Calculated properties

| Formula | Space group | Case | experimental value | Theory | Remark | Result |
|---|---|---|---|---|---|---|
| CsTi2Br9 | P2/c, #13 | - | - | r2SCAN+rVV10 | - | energy above hull 2 meV/atom; cohesive energy 3.49 eV/atom; density 4.25 g/cm³ |
| LaRhCuGe2 | I-4m2, #119 | - | - | DFT (r2SCAN) | - | nearest neighbours (Cu–Ge) 2.47 Å; nearest neighbours (Rh–Ge) 2.47 Å; nearest neighbours (La–Ge) 3.28 Å |
| Pr3UO6Cl3 | P6_3/m, #176 | temp. 300 K | - | DFT (r2SCAN) | - | lattice thermal conductivity (a) 1.2 W/(m K); lattice thermal conductivity (b) 1.2 W/(m K); lattice thermal conductivity (c) 2.8 W/(m K) |
| Co21GaHfB6 | Fm-3m, #225 | random substitutional alloy | - | DFT (r2SCAN) | - | energy of formation -0.2 eV/atom |
| α-cristobalite SiO2 | P41212 | +3% shear strain between [001] and [110] | unstrained SiO2 (P42/mnm): optical gap 8.75 eV (single crystal, 290 K, optical absorption threshold) | rSCAN | - | theoretical smallest direct gap 6.298 eV |
| Rb5UF9 | Cmc2_1, #36 | - | - | r2SCAN+U | - | site moments (U) 1.69 μB |
| Mg2SbN3 | C2/c | - | - | hybrid DFT (HSE06) | - | theoretical band gap 2.7 eV |
| Fe3Cd | Cmmm, #65 | - | - | rev-vdW-DF2 | doubtful: the cells may differ in a second way, such as a distortion that only some of them made, so their differences needn't come from the stated change | density of states within about 0.4 eV of the Fermi level 0.965 states/eV per atom; spin polarisation near the Fermi level -35.61 % |
| Ru4RhAl5 | P4/mmm | - | - | DFT (r2SCAN) | - | root mean square Fermi speed 0.57 ×10⁶ m/s; coupling weighted logarithmic mean phonon energy 20 meV; coupling weighted root mean square phonon energy 23 meV; lambda times mean square phonon energy 190 meV²; phonon energy below which half of lambda lies 19 meV; highest phonon energy 46 meV |
| SrLaMgRuO6 | Pc | - | - | r2SCANh | - | band gap by r2SCANh 2.22 eV; excess of the least direct gap over the band gap by r2SCANh 0.11 eV |
| BaAg2SnTeS3 | P1, #1 | - | - | r2SCAN with spin–orbit coupling | The undoped crystal's own electrons and holes change the coefficient by 10 μV/K or more up to 10¹⁸ per cm³ at 900 K, and the second set's often at heavier doping and lower temperature too. Those values hang on the gap, and on giving electrons and holes the same relaxation time. r2SCAN usually makes a gap too narrow. HSE06 gives these bands a gap of 1.31 eV | undoped Seebeck coefficient (best conducting, 600 K) 34 μV/K; undoped Seebeck coefficient (best conducting, 900 K) 160 μV/K; undoped Seebeck coefficient (second, 600 K) -44 μV/K; undoped Seebeck coefficient (second, 900 K) 85 μV/K; undoped Seebeck coefficient (third, 600 K) -183 μV/K; undoped Seebeck coefficient (third, 900 K) -20 μV/K |
| CuNiSbS3 | P2_12_12_1, #19 | point defect N_S, Wyckoff position 4a at (0.21, 0.13, 0.91), chemical potentials most favourable to the defect | - | r2SCAN with HSE06 band edges | - | formation energy with Fermi level in mid gap 2.69 eV |
| NbRhAg2 | P4/mmm, #123 | at the lattice parameters of NbRhCo2 | - | DFT (LDA) | - | density of states within about 0.2 eV of the Fermi level 0.978 states/eV per atom; mean Fermi velocity 3.312 10⁵ m/s; elastic constant C11 696.6 GPa; elastic constant C12 401.5 GPa; elastic constant C13 553.5 GPa; elastic constant C33 638.1 GPa |
| Rb2SbBr6 (rubidium hexabromoantimonate(IV)) | Fm-3m, #225 | (110) surface, outermost layer a half layer of Br, subsurface Rb2SbBr2 | - | r2SCAN+rVV10 | - | tensile surface stress averaged over directions 0.0 N/m |
| Sc2S3 (discandium trisulfide) | Fddd, #70 | 1.5 GPa | - | DFT-PBEsol | - | volume 20 Å³/atom |
| Sc4RhPd2 | R-3m, #166 | - | - | DFT (r2SCAN) | metallic, and in good metals electrons carry most of the heat | bulk over shear modulus 2.36; longitudinal sound speed 5.11 km/s; transverse sound speed 2.66 km/s; mean sound speed 2.98 km/s; Debye temperature 330 K; minimum lattice thermal conductivity 0.80 W/(m K) |
| MgCdSe2 | I-42d, #122 | - | - | r2SCAN+rVV10 and r2SCAN | - | electron Frohlich coupling 0.626; electron polaron binding 19 meV; electron polaron mass 0.19 m_e; hole Frohlich coupling 1.52; hole polaron binding 46 meV; mean longitudinal polar phonon 30 meV |
| CdSiTe3 | P-31m, #162 | - | - | r2SCAN+D4 | - | bulk modulus 23 GPa |
| Mg14NiFeO16 | P4/mmm, #123 | - | - | r2SCAN+U | - | largest spin moment within a sphere 3.43 μB |
| Zn5Co2O8 | R3m | - | - | r2SCAN+U | - | energy of formation -1.5 eV/atom |
| Ca2Rh5ZnAs2 | P4/mbm | - | - | DFT (r2SCAN) | - | interband ε2 (3 eV) 10; interband ε2 (5 eV) 6.9 |
| Fe4OF6 | P-1, #2 | - | - | hybrid DFT (HSE06) | - | theoretical band gap 3.1 eV |
| LaMg3As3 | Pnma, #62 | - | - | DFT (r2SCAN) | - | energy above hull 41 meV/atom; cohesive energy 3.58 eV/atom; density 4.30 g/cm³ |
| Sr2Te3 | P-1, #2 | - | - | HISS | - | bulk modulus 32 GPa |
| K3Tl3MgBr8 | R-3m, #166 | - | - | r2SCAN+rVV10 shifted to the HSE06 gap | - | onset of direct absorption at 1 per μm 4.43 eV; theoretical onset above band gap 0.13 eV; onset of direct absorption at 10 per μm 4.84 eV; direct absorption at 589 nm 0.00 per μm; efficiency of an ideal solar cell 0.5 μm thick by direct absorption 0.0 % |
| La8CoPd2 | C2/m, #12 | - | - | DFT (r2SCAN) | - | net moment 0.1 μB/atom |
| Ba2CaB6O12 | R-3c, #167 | - | Ba2CaB6O12 (R-3): volume 12.48 Å³/atom (diffraction) | DFT (r2SCAN) | - | volume 13 Å³/atom |
| FrGd2F7 | Cmmm, #65 | - | - | DFT (r2SCAN) | - | field gradient Vzz (Fr) -21.6 ×10²¹ V/m²; field gradient's asymmetry (Fr) 0.78; field gradient Vzz (Gd) 6.89 ×10²¹ V/m²; field gradient's asymmetry (Gd) 0.74; quadrupole coupling size (Gd) 212 MHz; highest NQR line (Gd) 115 MHz |
| C2H3CuO2 | P21/m | - | - | hybrid DFT (HSE06) | - | theoretical band gap 2.8 eV |
| Cu2MnGa | Fm-3m | - | - | MACE-MPA-0 (machine-learned potential) | - | bulk modulus 113 GPa |
| LiMn3S4F2 | P-3m1, #164 | - | - | r2SCAN+rVV10 | - | states at the Fermi level per eV per atom of its element (Mn 3d) 0.26; states at the Fermi level per eV per atom of its element (S 3p) 0.33; states at the Fermi level per eV per atom of its element (F 2p) 0.058 |
| SrMnSi2 | Cmcm | - | - | DFT (r2SCAN) | - | mean energy of a set of vacancies 0.88 eV |